HSEsol predicts that KSiH3 (Pnma) has a cell volume per atom of 15 Å³/atom. Experiment gives it a volume of 16.26 Å³/atom (diffraction).
DFT (r2SCAN) predicts that Y5Pd4Ga (P4/mmm, No. 123) has a real permittivity ε′ at 633 nm of -4.5 and an Im(ε) at 633 nm of 11.
DFT (r2SCAN) gives K3ReO4 (I-42m) a net magnetic moment μ of 0.0 Bohr magnetons per atom.
DFT (r2SCAN) gives Ta2Ga3 (C2/m, No. 12) a density of states at the Fermi level with spin-orbit coupling of 0.39 per eV per atom.
r2SCAN+U gives a chemically disordered alloy of Ni0.5Mg0.5PdF6 (R-3, No. 148) a cell volume per atom of 12 Å³/atom.
DFT (r2SCAN) predicts that CaMg2Ge2 (I4/mmm, No. 139) has a shear modulus of 29.7 GPa, an E of 75.1 GPa, a Poisson ratio (ν) of 0.27, a crystallographic density Dx of 3.51 g/cc, a hydrostatic bulk modulus of 53.2 GPa and a universal elastic anisotropy index of 0.54.
r2SCAN+U gives NiSeO3 (Pnma, No. 62) (at T = 300 K) a phononic part of the thermal conductivity of 6.9 W/(m K), an isotopically pure κph of 7.1 W/(m K), a κ_lat (grain size 100 nm) of 5.1 W/(m K), a lattice heat diffusivity of 2.4 mm²/s, a constant-volume volumetric heat capacity ρc_v of 2.88 MJ/(m³ K) and a specific-heat-weighted anharmonic phonon linewidth in percent of frequency of 1.8.
DFT (r2SCAN) predicts that CsSbO2 (C2/c, No. 15) (at T = 300 K) has a median group velocity of heat-carrying phonons along the direction of highest thermal conductivity of 1.9 km s⁻¹ and a τ_median of heat carriers along the axis of largest κ of 3.2 ps.
DFT (r2SCAN) predicts that TiSn2O6 (P-31m, No. 162) has a lowest ω_opt(Γ) (< 0 if imaginary) of 83.89 cm⁻¹, a one-third of the trace of the high-frequency dielectric tensor of 5.305, a direction-averaged n(0) of 2.303 and an optical birefringence (extraordinary minus ordinary) of -0.016.
PET-OMat-S (machine-learned potential) gives the neutral point defect v(Fe) (14-fold site) in Fe6Al2B (P-62m, No. 189) (27-atom supercell, elemental reference states) a formation energy E_f of 2.0 eV.
r2SCAN+rVV10 gives Ag3AlTe4 (I-42m, No. 121) a density of states at the Fermi level with spin-orbit coupling of 0.56 per eV per atom.
HSE06+SOC gives n-type carriers in Bi2OSe2 (P4/nmm, No. 129) a maximum power factor divided by relaxation time at room temperature of 15 ×10¹⁰ W/(m K² s), a maximum power factor divided by relaxation time at 600 K of 27 ×10¹⁰ W/(m K² s) and a maximum power factor divided by relaxation time at 900 K of 41 ×10¹⁰ W/(m K² s).
DFT (r2SCAN) gives ScHfInAl (P4mm, No. 99) a μ_0M_s of 0.081 T and a spin polarisation at the Fermi level of 28 %.
r2SCAN+rVV10 with HSE06 band edges gives AlInAs2 (001) (P-4m2) [zincblende (100)] on lithium orthotantalate (001) (C2/c) a valence band offset Ev(AlInAs2) − Ev(Li3TaO4) of 3.17 eV and a conduction band offset Ec(AlInAs2) − Ec(Li3TaO4) of -1.59 eV.
DFT (r2SCAN) predicts that BaSr2In6O12 (P-6) has a barium electric field gradient (Vzz) of 30.1 ×10²¹ V/m², a Ba quadrupolar asymmetry parameter ηQ of 0.00, a size of the Ba NMR quadrupolar coupling CQ of 172 MHz and a highest NQR transition frequency for Ba of 85.8 MHz.
DFT (r2SCAN) predicts that ScAsO3 (R3m) has an E_f of -2.5 eV per atom.
DFT (r2SCAN) predicts that FrSr2Nb3O10 (P4/mmm) has an average partial charge on francium by Bader partitioning of 0.91 e, an average partial charge on strontium by Bader partitioning of 1.64 e, an average partial charge on niobium by Bader partitioning of 2.84 e and an average partial charge on oxygen by Bader partitioning of -1.27 e.
r2SCAN+rVV10 gives Cs4CePm3S8 (R-3m, No. 166) an E_f of -2.1 eV per atom.
DFT (r2SCAN) predicts that a chemically disordered alloy of Co0.75Ni0.25Si (P213, No. 198) has an E_f of -0.5 eV per atom.
DFT (r2SCAN) predicts that Ba3BiRu2O9 (P-3m1, No. 164) has a per-atom electron population of the occupied Ba(5p) states of 5.9, an occupied Ba 5p band centre relative to EF of -12.28 eV, a per-atom electron population of the occupied Bi(6s) states of 1.6, an occupied Bi 6s band centre relative to EF of -8.82 eV, a per-atom electron population of the occupied Bi(6p) states of 1.2 and an occupied Bi 6p band centre relative to EF of -5.74 eV.
WC gives Ag2BiGaSe4 (I-4, No. 82) an E_f of -0.2 eV per atom.
DFT (r2SCAN) predicts that Cs2Th(NO3)6 (P21/c, No. 14) has a calculated energy band gap of 4.3 eV.
DFT (LDA) gives MgYAu2Zn2 (P-3m1, No. 164) a DOS near EF (about ±0.2 eV) of 0.454 states/eV per atom.
hybrid DFT (HSE06) gives Ga6AlAsSb6 (Imm2, No. 44) (under uniaxial strain of +1% in the [100] direction, other dimensions fixed) a lowest ω_opt(Γ) (< 0 if imaginary) of 41.76 cm⁻¹.